Crystal	Space group	Theory	r2SCAN+SOC band gap [eV]	experimental value
Na2HfSnS4	P2/m	r2SCAN + spin-orbit coupling	0.07	-
TlPaTiO5	No. 15	r2SCAN + spin-orbit coupling	3.09	-
NbOICl2	No. 5	r2SCAN + spin-orbit coupling	1.47	-
Tl3AsSe3	No. 160	r2SCAN + spin-orbit coupling	0.69	band gap 1.3 eV
RbIrTe2	R-3m	r2SCAN + spin-orbit coupling	0.94	-
HfSnO3	No. 148	r2SCAN + spin-orbit coupling	2.51	-
Ca2MgI6	No. 162	r2SCAN + spin-orbit coupling	3.58	-
Sr3MgSi2O8	C2/c	r2SCAN + spin-orbit coupling	5.62	Sr3MgSi2O8 (monoclinic P21/a, P21/c): band gap 5.96 eV (powder, diffuse reflectance spectroscopy)
Nb4Co5As5	No. 82	r2SCAN + spin-orbit coupling	1.25	-
BaMg2F8	No. 12	r2SCAN + spin-orbit coupling	2.02	-
BiHgF5	No. 15	r2SCAN + spin-orbit coupling	3.33	-
La2Mo2O9	No. 1	r2SCAN + spin-orbit coupling	3.40	-